Q: What does r²SCAN give for CeS3Sc (No. 63)?
A: The net magnetization is 0.11 T and the spin polarization at EF is 81 %.

Task: estimate the SevenNet-l3i5 (machine-learned potential) result for Na2PbS4Zn2 (No. 12).
Answer: heat of formation -0.81 eV per atom

Q: What does r²SCAN give for AlAs2Ga3P2 (No. 156) (under an applied pressure of 4 GPa)?
A: The lowest zone-center optical phonon frequency (negative if imaginary) is 54.41 1/cm.

In experiments on Bi2Te3 (R-3m), the shear modulus is 18 GPa (polycrystal, 300 K, resonant ultrasound), the Young's modulus is 32.4 GPa (single crystal, bulk, nanoindentation), the C11 is 68.47 GPa (single crystal, 300 K), the C12 is 21.8 GPa (280 K, ultrasound) and the C13 is 27.04 GPa (single crystal, 300 K, sound velocity).
Task: estimate the LAK result for rhombohedral bismuth telluride (No. 166).
Answer: orientation-averaged shear modulus G 12.6 GPa, Young's modulus (isotropic average) 31.7 GPa, isotropic Poisson ratio ν 0.254, single-crystal elastic constant C11 56.7 GPa, single-crystal elastic constant C12 15.5 GPa and single-crystal elastic constant C13 12.3 GPa

Q: What does r²SCAN give for AuO6PdTe (No. 15)?
A: The elastic stiffness constant C46 is 7.9 GPa.

Q: What does r²SCAN give for Ca2LaNi6Zn9 (P6/mmm)?
A: The Ca 3d PDOS at EF (states/eV/Ca atom) is 0.63, the La 5d PDOS at EF (states/eV/La atom) is 0.89, the La 4f PDOS at EF (states/eV/La atom) is 0.11, the Ni 3d PDOS at EF (states/eV/Ni atom) is 0.69 and the Zn 3d PDOS at EF (states/eV/Zn atom) is 0.014.

Task: estimate the r²SCAN result for the Ag2Al7(0001) surface (No. 162).
Answer: surface energy γ 0.76 J m⁻²

Task: estimate the r²SCAN result for Mg3O8Sn2Zn (No. 166).
Answer: lowest zone-center optical phonon frequency (negative if imaginary) 147.4 1/cm, average κL at room temperature 19.37 W/m·K, lattice thermal conductivity κ⊥ (normal to c) at room temperature 19.95 W/m·K, lattice thermal conductivity parallel to c (300 K) 18.21 W/m·K and direction-averaged lattice contribution to the thermal conductivity at room temperature with every element isotopically pure 19.90 W/m·K

Task: estimate the r²SCAN shifted to the HSE06 gap result for iridium(III) sulfate (Ir2(SO4)3) (No. 148).
Answer: static index of refraction (electronic only) 1.88, high-frequency dielectric constant 3.52, index of refraction n for 589 nm light 1.92, long-wavelength birefringence 0.010, Δn at 589 nm 0.012 and Abbe number (νd) 26

Q: What does r²SCAN+rVV10 give for OPoRa2 (No. 129)?
A: The heat of formation is -2.24 eV per atom.

Task: estimate the r²SCAN result for Li8As2Po (Immm).
Answer: dNN(Li–Li) 2.54 angstrom, minimum Li–As interatomic distance 2.61 angstrom and minimum Li–Po interatomic distance 2.87 angstrom

Q: What does r²SCAN+rVV10 give for K3AgU2S6 (C2/m)?
A: The plasma energy ħω_p is 0.36 eV, the root-mean-square Fermi velocity is 1.15 ×10⁵ m/s, the ρ0 × λ is 451 ×10⁻¹⁶ Ω m², the min. plasma freq. is 0.08 eV, the ħω_p (max) is 0.48 eV and the ρλ along the most favorable axis is 261 ×10⁻¹⁶ Ω m².

Task: estimate the r²SCAN result for BiCaHMg (No. 129).
Answer: electron band mass 0.35 mₑ

Task: estimate the r²SCAN result for BaO4Sc2 (No. 15).
Answer: bulk modulus K 129 GPa

Task: estimate the GGA-PBEsol result for δ-tungsten mononitride (+2.25% [0001]/[1-100] shear strain) (remark: without LO-TO splitting).
Answer: highest optical phonon frequency at Γ 512 1/cm

Q: What does r²SCAN give for Ga2Pt2SrZn (No. 164)?
A: The worst-axis resistivity scaling figure of merit ρ0 × λ is 46.2 ×10⁻¹⁶ Ω m².